DFT results

Ga2O6Ru (space group P21/c) was studied in r2SCAN, where its average volume per atom equals 10.5 Å3/atom. N2NaP (space group Fd-3m) was studied in HSE06, where its average volume per atom equals 12.3 Å3/atom. In experiments on N2NaP (I-42d), the volume is 10.78 Å³/atom (diffraction).